First-principles data

Within r²SCAN+U, CrNbO4 in I41md (at 300 K) is found to have a frequency below which heat is carried (50%) of 92 cm-1 and a frequency below which heat is carried (90%) of 247 cm-1.

Within DFT-r2SCAN, Y3CoC4 in P-1 is found to have a field gradient Vzz (Co) of -4.01 ×10²¹ V/m², a field gradient's asymmetry (Co) of 0.54, a quadrupole coupling size (Co) of 40.7 MHz and a highest NQR line (Co) of 8.46 MHz.

A Se self-interstitial (Se_{i}) in CdZn3Se4 in Amm2 (in the growth that favours it most) was studied in r²SCAN+rVV10 with HSE06 band edges, where its formation energy with Fermi level in mid gap equals 1.68 eV.

C10H10Br2Cl4CoN2 in P-1 was studied in r²SCAN+rVV10, where its energy above hull equals 209 meV/atom, its cohesive energy equals 4.49 eV/atom and its density equals 2.14 g/cm³.

ZnVF6 in C2/m was studied in r²SCAN+U, where its other spins edge below the valence band top equals 1.93 eV and its other spins edge above the conduction band bottom equals 0.73 eV.

Within DFT-HSE06, YCoGe2 in Cmcm is found to have a volume of 17.4 Å³ per atom.

Within DFT-r2SCAN, NiPd2Pt2 in I4/mmm is found to have a quadrupole coupling size (Pd) of 15.8 MHz and a highest NQR line (Pd) of 4.75 MHz.

Within HSE06 with spin–orbit coupling, electrons in Te2SO7 in Pmn21 is found to have a Seebeck coefficient at 600 K (doping 1e+18 per cm³) of -737 μV/K, a Seebeck coefficient at 600 K (doping 1e+19 per cm³) of -539 μV/K, a Seebeck coefficient at 600 K (doping 1e+20 per cm³) of -342 μV/K and a Seebeck coefficient at 600 K (doping 1e+21 per cm³) of -152 μV/K.

Sc6InAlN8 in R3m was studied in DFT-r2SCAN, where its calculated smallest direct gap equals 1.541 eV.

Sr6Au2NS in P21/c was studied in r²SCAN+rVV10, where its resistivity times mean free path along worst axis equals 48.9 ×10⁻¹⁶ Ω m².

Within DFT-r2SCAN, a (111) slab of BaPtGa in P213 (terminated by 3 Ba, with 3 Pt beneath and, on the other side, terminated by 3 Ga, with Pt beneath) is found to have a mean surface energy of 0.80 J/m² and a mean tensile surface stress averaged over directions of 0.4 N/m.

Within DFT-HSE06, Ag5Br5Cl2 in P-1 is found to have a calculated band gap of 0.00 eV.

Hf2TaSn in P4/mmm was studied in DFT-r2SCAN, where its states at Fermi level with spin-orbit coupling equals 0.55 per eV per atom.

a-Zr0.92Ba0.08O1.92 was studied in DFT-r2SCAN (remark: a learned potential made the glass), where its static dielectric constant equals 22.833.

Within r²SCAN+rVV10, cubic MgAl2O4 (100) on a tetragonal ZnGa2Se4 (100) substrate is found to have a shortest distance across of 1.85 Å and an interface dipole of -1.15 eV.

GdPd2Ge in Pnma was studied in DFT-r2SCAN, where its states at the Fermi level per eV per atom of its element (Gd 5d) equals 0.51, its states at the Fermi level per eV per atom of its element (Gd 4f) equals 0.024, its states at the Fermi level per eV per atom of its element (Pd 4d) equals 0.18, its states at the Fermi level per eV per atom of its element (Ge 4s) equals 0.020 and its states at the Fermi level per eV per atom of its element (Ge 4p) equals 0.39.

MgZn3S4 in P-43m was studied in DFT-r2SCAN, where its formation energy equals -1.14 eV per atom.

Within DFT-HSE06, CuHg2AlS4 in I-4 is found to have a calculated band gap of 1.34 eV.

Within DFT-r2SCAN, Zr3Co2Rh in P4/mmm is found to have an elastic constant (C11) of 221 GPa, an elastic constant (C12) of 116 GPa, an elastic constant (C13) of 104 GPa, an elastic constant (C33) of 238 GPa, an elastic constant (C44) of 56.7 GPa and an elastic constant (C66) of 60.2 GPa.

Within PBE0, IrGe in Pnma is found to have a formation energy of -0.47 eV per atom. Experimentally, IrGe (Pnma) has a formation enthalpy of -66.2 kJ/mol, or -0.343 eV per atom (by direct synthesis calorimetry).

Within DFT-r2SCAN, Ho6Co2Ga in Immm is found to have a mean Bader basin volume (Ho) of 21.8 Å³, a mean Bader basin volume (Co) of 23.3 Å³ and a mean Bader basin volume (Ga) of 35.4 Å³.

Bi4Sb2S3 in P-3m1 was studied in HSE06+D3(BJ), where its formation energy equals -0.19 eV per atom.

CaNi2Zn3 in P6/mmm was studied in DFT-r2SCAN, where its colour CIELAB (L*) equals 79, its colour CIELAB (a*) equals 2, its colour CIELAB (b*) equals 4 and its colour CIELAB (C*) equals 4.

NiRh2Ir3 in C2/c was studied in DFT-r2SCAN, where its states at Fermi level with spin-orbit coupling equals 1.15 per eV per atom and its cohesive energy with spin-orbit coupling equals 5.71 eV/atom.